- ZnRuO4 [P2/c]: DFT (r2SCAN) vibrational free energy (50 K) 67 meV/atom, vibrational free energy (100 K) 66 meV/atom, vibrational free energy (200 K) 57 meV/atom, vibrational free energy (298 K) 42 meV/atom, vibrational free energy (600 K) -43 meV/atom, vibrational free energy (1000 K) -210 meV/atom
- SnCdZnSe3 [Imm2]: DFT (PBEsol) (remark: doubtful) mean electronic relative permittivity 9.436, long-wavelength refractive index (mean over directions) 3.072
- Ba4LaTi5O15 [C2/m]: r2SCAN+U mean Bader basin volume (Ba) 20.3 Å³, mean Bader basin volume (La) 17.9 Å³, mean Bader basin volume (Ti) 7.0 Å³, mean Bader basin volume (O) 12.2 Å³
- ZrSeTe [P63mc]: rVV10 volume 29.3 Å³ per atom
- orthorhombic YFeO3, on the r2SCAN+U structure: hybrid DFT (HSE06) (remark: on the structure from r²SCAN+U) electronic permittivity 4.96
- KLaRu2O6 [C2/m]: DFT (r2SCAN) (remark: doubtful) hole mass (harmonic mean over directions) 3.281 m_e
- WIn8 [I4/mmm]: DFT (PBEsol) (remark: doubtful: the cell is unstable against strain in DFT) elastic constant C11 52.90 GPa, elastic constant C12 63.29 GPa, elastic constant C13 53.18 GPa, elastic constant C33 87.79 GPa, elastic constant C44 -22.76 GPa
- CaCoTeO5 [C2/c]: r2SCAN+U and HSE06 strongest infrared line 266 cm-1, strongest infrared line's intensity 909 km/mol, total infrared intensity 5359 km/mol, highest polar longitudinal frequency 796 cm-1
- ZnGeN2 (010) (Pna21)/ZnSe (110) (F-43m): r2SCAN+rVV10 with HSE06 band edges valence offset (film less substrate) -0.79 eV, conduction offset (film less substrate) 0.13 eV
- AlGeO3 [P-31m]: optPBE-vdW formation energy -2.45 eV per atom
- Sr5Sn3 [I4/mcm], free carriers (electrons): r2SCAN with spin–orbit coupling (remark: The undoped crystal's own electrons and holes change the coefficient by 10 μV/K or more up to 10²⁰ per cm³ at 300 K, up to 10²⁰ at 600 K and up to 10²⁰ at 900 K, and the second set's often at heavier doping and lower temperature too. Those values hang on the overlap, and on giving electrons and holes the same relaxation time. r2SCAN can close a real gap. HSE06 gives these bands no gap) highest power factor over relaxation time (300 K) 4.3 ×10¹⁰ W/(m K² s), highest power factor over relaxation time (600 K) 12 ×10¹⁰ W/(m K² s), highest power factor over relaxation time (900 K) 16 ×10¹⁰ W/(m K² s)
- NbO [Pm-3m]: WC volume 12.3 Å³ per atom [experiment: volume = 12.44 Å³/atom (diffraction)]
- CdGeAsP [Cc]: DFT (r2SCAN) electron Frohlich coupling 0.069, electron polaron binding 2.2 meV, electron polaron mass 0.060 m_e, hole Frohlich coupling 0.128, hole polaron binding 4.0 meV, mean longitudinal polar phonon 32 meV
- SrCaCuO2I2 [Cmcm]: r2SCAN+U+rVV10 largest atomic moment 0.59 μB, magnetisation 0.00 T, lead of parallel spins over the best other order -165 meV per magnetic atom
- Tl4Zn3F10 [I4/mmm]: r2SCAN shifted to the HSE06 gap refractive index at 589 nm (across c) 1.89, refractive index at 589 nm (along c) 1.88
- La5ScAg6 [Immm]: DFT (r2SCAN) electrons per atom (filled shells, La 5d) 2.3, band centre from the Fermi level (filled shells, La 5d) -1.71 eV, electrons per atom (filled shells, La 4f) 0.2, band centre from the Fermi level (filled shells, La 4f) -1.51 eV, electrons per atom (filled shells, Sc 3d) 1.7, band centre from the Fermi level (filled shells, Sc 3d) -1.55 eV
- BeCd3Se4 [I-42m]: DFT (PBEsol) lowest optical phonon at the zone centre (negative if imaginary) 47.74 cm⁻¹
- CaCuSb [P-6m2]: DFT (r2SCAN) volume 23.5 Å³ per atom [experiment: CaCuSb (P63/mmc): volume = 23.29 Å³/atom (diffraction)]
- In4AsP3 [Amm2]: r2SCAN+rVV10 and r2SCAN (remark: signs depend on the cell's orientation) piezoelectric strain coefficient (d15) -0.2 pC/N, piezoelectric strain coefficient (d24) 0.2 pC/N, piezoelectric strain coefficient (d31) -0.1 pC/N, piezoelectric strain coefficient (d32) 0.1 pC/N, piezoelectric strain coefficient (d33) 0.0 pC/N
- Al6Ge5 [R-3c], interstitial H atom (H_{i}), in the growth that favours it most: r2SCAN with HSE06 band edges formation energy with Fermi level in mid gap 1.39 eV
- TmAuGe [P63mc]: DFT (r2SCAN) resistivity times mean free path along worst axis 247 ×10⁻¹⁶ Ω m²
- thortveitite-type Sc2Si2O7, substitutional Ti impurity at the Si site (TiSi), 1 in 8: DD-r2SCANH calculated widest gap near the Fermi level 7.777 eV, calculated gap between filled and empty levels 7.777 eV
- RbIBr2 [R-3m]: DFT (PBEsol) volume 53.1 Å³ per atom
- Ba2Ir2Ga2B [C2/m]: DFT (r2SCAN) colour CIELAB (L*) 70, colour CIELAB (a*) -1, colour CIELAB (b*) 0.00, colour CIELAB (C*) 1